Within PBEsol, intermetallic CoRh2Ni (space group I-4m2, no. 119) is found to have a magnetization M of 0.54 Bohr magnetons per atom.

Within r2SCAN, chromium cobalt zinc carbide (CrCo2ZnC) (space group P4/mmm, no. 123) is found to have a magnetization M of 0.89 Bohr magnetons per atom.

In experiments on FeCuSb (P4/nmm), the saturation moment per atom is 0.5667 μB (polycrystal, 2 K, SQUID magnetometry). iron copper antimonide (FeCuSb) (space group R3m, no. 160) was studied in r2SCAN, where its magnetization M equals 0.92 Bohr magnetons per atom.

Within r2SCAN, Ba3Sc2HfO9 (space group P-3m1) is found to have a magnetization M of 0.13 Bohr magnetons per atom.

GeSiSe3 (space group C2/m, no. 12) was studied in r²SCAN+D4, where its magnetization M equals 0.00 Bohr magnetons per atom.

Within r2SCAN, Ti5TaRh2 (space group I4/mmm) is found to have a magnetization M of 0.00 Bohr magnetons per atom.

Within r2SCAN, Ni21Zn2B6 (space group Fm-3m) is found to have a magnetization M of 0.00 Bohr magnetons per atom.

Within r²SCAN+rVV10, intermetallic VRhBi (space group F-43m, no. 216) is found to have a magnetization M of 0.00 Bohr magnetons per atom.

gallium hafnium niobium oxide (GaHf2NbO8) (space group I-42m, no. 121) was studied in PBEsol, where its magnetization M equals 0.00 Bohr magnetons per atom.

intermetallic HfNi12Zn2Ga (space group P4/mmm, no. 123) was studied in r2SCAN, where its magnetization M equals 0.24 Bohr magnetons per atom.

Within r2SCAN, strontium zinc oxide (SrZn2O3) (space group Cmc21, no. 36) is found to have a magnetization M of 0.00 Bohr magnetons per atom.

zirconium carbide (ZrC) (space group P63/mmc, no. 194) was studied in r2SCAN, where its magnetization M equals 0.00 Bohr magnetons per atom.

Within r2SCAN, manganese iron zinc nitride (MnFe2ZnN) (space group P4/mmm, no. 123) (+2% biaxial strain in (110), no Poisson relaxation) is found to have a magnetization M of 1.65 Bohr magnetons per atom.

Within r2SCAN, intermetallic HfCoCu (space group Cmcm, no. 63) is found to have a magnetization M of 0.00 Bohr magnetons per atom.

Within r²SCAN+rVV10, thallium bismuth fluoride (TlBi2F7) (space group Cmmm, no. 65) is found to have a magnetization M of 0.00 Bohr magnetons per atom.

LuIn3O6 (space group R3) was studied in r2SCAN, where its magnetization M equals 0.00 Bohr magnetons per atom.

titanium manganese aluminum germanide (Ti3MnAl3Ge2) (space group P-62m, no. 189) was studied in r2SCAN, where its magnetization M equals 0.00 Bohr magnetons per atom.

Within r²SCAN+rVV10, Lu3GeSe2 (space group Immm, no. 71) is found to have a magnetization M of 0.00 Bohr magnetons per atom.

Within r²SCAN+rVV10, rubidium cadmium ruthenium bromide (RbCdRuBr6) (space group C2, no. 5) is found to have a magnetization M of 0.11 Bohr magnetons per atom.

barium magnesium oxide (Ba26MgO27) (space group Fm-3m, no. 225) was studied in r²SCAN0, where its magnetization M equals 0.00 Bohr magnetons per atom.

intermetallic Ti2TaRe3 (space group Cmmm, no. 65) was studied in r2SCAN, where its magnetization M equals 0.00 Bohr magnetons per atom.

TlBi (space group P-3m1) was studied in r²SCAN+rVV10, where its magnetization M equals 0.00 Bohr magnetons per atom.

Within r2SCAN, intermetallic Sc2FeZn3 (space group R-3m, no. 166) is found to have a magnetization M of 0.32 Bohr magnetons per atom.

Experimentally, FeCo2Al (Heusler, Fm-3m) has a saturation moment per atom of 1.24 μB. Within r2SCAN, FeCo2Al (space group P4/mmm) is found to have a magnetization M of 1.25 Bohr magnetons per atom.